Simulation summary

According to PBEsol, LiSn2Se3 [Immm] has an ωln of 10.9 meV, a defect-free London length λL of 72 nm, a ξ_clean of 44 nm, a superconducting gap variation over the Fermi surface of 28 % and a λ × mean-squared phonon energy of 162 meV².

According to r²SCAN+U, LiMn3O2(BO3) [Ama2] has a density of 3.61 g cm⁻³ and a decomposition energy ΔEd (compound minus competing phases) of 65 meV per atom.

At the PBEsol level, β-NaN3 shows an εs of 4.9. As measured, NaN3 (R-3m) has a static permittivity of 6.4.

At the revPBE level, NaCl-type BaS (+1.5% biaxial strain in the (111) plane) shows an atomic volume of 34.9 Å³/atom. In experiments on unstrained BaS (Fm-3m), the volume is 32.58 Å³/atom (diffraction).

According to r²SCAN+rVV10, the Ba2PbB6O12(01-15) surface [R-3] has a γ_surf of 0.39 J/m^2.

At the PBE+D3(BJ) level, V_Ga⁰ in In3GaTeSe3 [P3m1] (32-atom cell) shows an average outward movement of the atoms coordinating the defect site of -0.542 angstrom and a max. displacement of host atoms of 1.010 angstrom.

According to r²SCAN+rVV10 with independent particles and HSE06's gap, Ba10Te8I9Cl3 [P4] has a high-frequency dielectric constant ε∞ in the independent-particle approximation of 6.49, a difference in optical absorption threshold between polarizations of 1.45 eV, a theoretical maximum solar cell efficiency for a film 500 nm thick of 29.1 % and an α(589 nm) of 20.53 per μm.

According to r2SCAN, MoRuB3 [P6_3mc] has an E_f of -0.28 eV atom⁻¹.